We ran r2SCAN meta-GGA on RhCuLa2O6 (No. 148) and found that its bulk modulus is 176 GPa.
We ran r2SCAN+rVV10 on MnBa2S4 (No. 62) and found that its bulk modulus is 43 GPa.
When GaIn2PAs2 (No. 6) is calculated with PET-OMat-S (machine-learned potential), the bulk modulus is 54 GPa.
We ran r2SCAN meta-GGA on CdTi2C MAX phase and found that its bulk modulus is 124 GPa.
When TlBiS2 (P63/mmc) is calculated with r2SCAN meta-GGA, the bulk modulus is 46 GPa. In experiments on TlBiS2 (R-3m), the bulk modulus is 37.6 GPa.
When dilanthanum trisulfide (No. 206) is calculated with r2SCAN+rVV10, the bulk modulus is 61 GPa.
When V3Ta2Ge (No. 166) is calculated with r2SCAN meta-GGA, the bulk modulus is 204 GPa.
When strontium monogermanide (No. 63) is calculated with r2SCAN meta-GGA, the bulk modulus is 42 GPa.